First-principles data

formula, space group, case, method, calculated VBM–CBM gap [eV], expt.
orthorhombic Ti2PtAu, "Cmmm, #65", -, revTPSS, 0.00, -
BaLaThCu3Sb4, R3m, -, r2SCAN+rVV10, 0.00, -
rhombohedral Na3MnIn3O8, "R-3m, #166", -, r2SCAN+U, 2.59, -
hexagonal W3Se2Te4, "P-6m2, #187", at the lattice parameters of V3Se2Te4, HISS, 0.40, -
orthorhombic RbAsSe3, "Immm, #71", -, r2SCANh+SOC, 1.38, -
orthorhombic La2Ag4ZnIn3, "Amm2, #38", "+6.75% shear, axes [100] and [010]", HSE, 0.00, -
tetragonal CdAt2, "I-42d, #122", -, DSH, 3.26, -
orthorhombic InGa2N3, "Imm2, #44", -, r²SCAN, 1.05, -
monoclinic Ga6Te4SeS, "Cm, #8", "free-standing 2D crystal, 1 monolayer", HSE12, 2.59, -
tetragonal HfZn2Si, "P4/mmm, #123", -, LDA, 0.00, -
orthorhombic potassium tetrabromomercurate (K2HgBr4), "Pbam, #55", -, HSE, 2.91, -
cubic potassium hexafluorosilicate (K2SiF6), "Fm-3m, #225", -, HSE, 10.16, "optical gap = 9.6 eV (powder, 7.3 K, exciton peak in synchrotron VUV luminescence excitation spectrum)"